Crystal  Space group  Case  Functional  Remark  Calculated minimum direct band gap [eV]  measured
In4P3As  P-43m  -  PBE0  -  1.683  -
BaCu2Se2  I4/mmm  -  LDA  doubtful: the gap is so narrow that the bands may be crossed or inverted  0.114  BaCu2Se2 (Pnma): band gap 1.63 eV (diffuse reflectance)
zinc-blende aluminum phosphide  F-43m  lattice parameters set to GaP values  GW (G0W0 from PBE)  -  4.382  unstrained AlP (zincblende, F-43m): smallest direct gap 3.62 eV (298 K)
BaHgO2  R-3m  -  GW (G0W0 from PBE)  -  4.454  -
c-boron nitride  -  -  r2SCAN  -  9.579  BN (hexagonal (h-BN), P63/mmc): smallest direct gap 6.45 eV (film, doped, 300 K, photocurrent excitation spectroscopy)
Ca3NSb  Pm-3m  +3.6% uniaxial strain along [001]  PBEsol  -  0.227  -
rock-salt PbSe  Fm-3m  -1% uniaxial strain along [001]  GW (G0W0 from PBE)  -  0.569  unstrained PbSe (rocksalt, Fm-3m): smallest direct gap 0.29 eV (300 K)
GaAlAs2  P3m1  P = 8 GPa  WC  -  1.070  -
α-magnesium antimonide  -  -  r2SCAN+D4  -  1.683  -
zinc-blende gallium arsenide  -  +1.5% (001) biaxial strain  GW (G0W0 from PBE)  -  1.087  unstrained GaAs (ZnS type, F-43m): band gap 1.35 eV (298 K)
HfSiC2  R3m  -  HSE06@PBE  -  2.111  -
Ga2TeSe  R3m  2D sheet, 2-layer stack  LDA  -  0.893  GaTe0.5Se0.5 (alloy, monoclinic, C2/m): band gap 1.8 eV (nanostructure, photoluminescence)
HT-lithium cobalt oxide  -  P = 15 GPa  PBE0  -  5.256  -
rubidium cadmium bromide  P6_3/mmc  -  PBE0  -  4.489  -
2H-zinc sulfide  -  P = 16 GPa  HSE06  -  4.251  ZnS (2H, P63mc) at ambient pressure: band gap 3.91 eV (2 K, gap at Gamma)
zinc-blende cadmium sulfide  -  P = 4 GPa  HSE06  -  2.001  CdS (zincblende, F-43m) at ambient pressure: band gap 2.53 eV (0 K, direct)
zinc-blende CdTe  F-43m  at 4 GPa  PBE  -  0.907  CdTe (zinc blende, F-43m) at ambient pressure: band gap 1.5 eV
MgZnO2  P-6m2  +1% (0001) biaxial strain  GLLB-SC  -  3.744  MgZnO2 (alloy, P63mc): band gap 4.5 eV (film)
β-cristobalite silica  I-42d  +2% uniaxial deformation along [001]  GW (G0W0 from PBE)  -  8.883  unstrained SiO2 (P42/mnm): optical gap 8.75 eV (single crystal, 290 K, optical absorption threshold)
zinc-blende aluminum arsenide  F-43m  +1.5% biaxial (110) strain at constant perpendicular cell length  HSE03  -  2.348  unstrained AlAs (F-43m): smallest direct gap 2.9 eV (300 K)
SnZnSeTe  Pm  -  HSE06  -  0.257  -
MgZn5O6  P3m1  -2% uniaxial deformation along [1-100]  r2SCAN  -  1.447  -
cubic strontium fluoride  -  -  PBEsol  -  7.043  -
rhombohedral KNbO3  R3m  +2% uniaxial strain along [0001]  LDA  -  3.329  -